Task: estimate the HSE result for C₉H₁₀O₂ (space group P2₁, no. 4).
Answer: calculated energy gap 5.09 eV

Q: What does r2SCAN+rVV10 give for Ag₃TeI (space group R3, no. 146)?
A: The calculated energy gap is 1.19 eV.

Q: What does HSE06+D3 give for C₆H₁₂N₂PdS₄ (space group P-1, no. 2) (-3% (100) biaxial strain)?
A: The calculated energy gap is 3.41 eV.

Task: estimate the HSE result for Li₂TlCrBr₆ (space group R3, no. 146).
Answer: calculated energy gap 2.27 eV

Task: estimate the r²SCAN result for CdHg3S4 (space group P-43m) (+1.5% biaxial strain in the (110) plane) (remark: doubtful: the gap is so narrow that the bands may be crossed or inverted).
Answer: calculated energy gap 0.11 eV

Task: estimate the HSE result for PbCdSn₂Se₄ (space group C2/m, no. 12) ((010) in-plane biaxial strain of +3%, no out-of-plane cell relaxation).
Answer: calculated energy gap 0.88 eV

Q: What does HSE06@PBE give for a 2D sheet of Sn₃S₂Se₄ (space group C2/m, no. 12) (2-layer)?
A: The calculated energy gap is 1.52 eV.

Q: What does HSE give for Rb2B12H12 (space group Fm-3)?
A: The calculated energy gap is 6.67 eV.

Task: estimate the r²SCAN result for V5Cr4Ir (space group P4/mmm).
Answer: calculated energy gap 0.00 eV

Q: What does HISS give for Rb₂CuVS₄ (space group Fddd, no. 70) (geometry optimized at the r²SCAN+rVV10 level)?
A: The calculated energy gap is 2.69 eV.

Q: What does GW (G0W0 from r2SCAN) give for RbBrF₆ (space group R-3m, no. 166)?
A: The calculated energy gap is 7.46 eV.

Q: What does r2SCAN+rVV10 give for Rb2Er2PaS6 (space group C2/m) (remark: 4f levels left out)?
A: The calculated energy gap is 0.68 eV.

Q: What does HISS give for Cr₂InC (space group R3m, no. 160)?
A: The calculated energy gap is 0.00 eV.

Task: estimate the HSE result for Li₄CrGeO₆ (space group C2, no. 5).
Answer: calculated energy gap 2.46 eV

Q: What does HSE give for SrCu4As2 (space group R-3m)?
A: The calculated energy gap is 0.00 eV.

Task: estimate the HSE result for NdHoCl₃ (space group C2/m, no. 12) (remark: 4f levels left out).
Answer: calculated energy gap 1.13 eV

Task: estimate the HSE result for GaHTe (space group Cm).
Answer: calculated energy gap 2.00 eV

Q: What does HSE give for LuB₁₂ (001) (space group Fm-3m, no. 225) (thickness t = 11.1 Å)?
A: The calculated energy gap is 0.00 eV.
In experiments on bulk LuB12 (Fm-3m), the band gap is 0 eV (a metal, no gap).

Q: What does HSE give for Cs₄MgCl₆ (space group R-3c, no. 167)?
A: The calculated energy gap is 6.06 eV.

Q: What does HSE give for RbK₂OF (space group P2₁/m, no. 11)?
A: The calculated energy gap is 2.61 eV.

Q: What does HSE give for Sr₃P₄ (space group Fdd2, no. 43)?
A: The calculated energy gap is 1.49 eV.

Task: estimate the r²SCAN result for La₂Au₃Si (space group Pmm2, no. 25).
Answer: calculated energy gap 0.00 eV

Q: What does HSE give for Fe₆AlSnC₂ (space group P4/mmm, no. 123) (P4/mmm-ordered, unlike-pair fraction 67%)?
A: The calculated energy gap is 0.00 eV.

Task: estimate the HSE result for MnSn₄Te₅ (space group I4, no. 79).
Answer: calculated energy gap 0.41 eV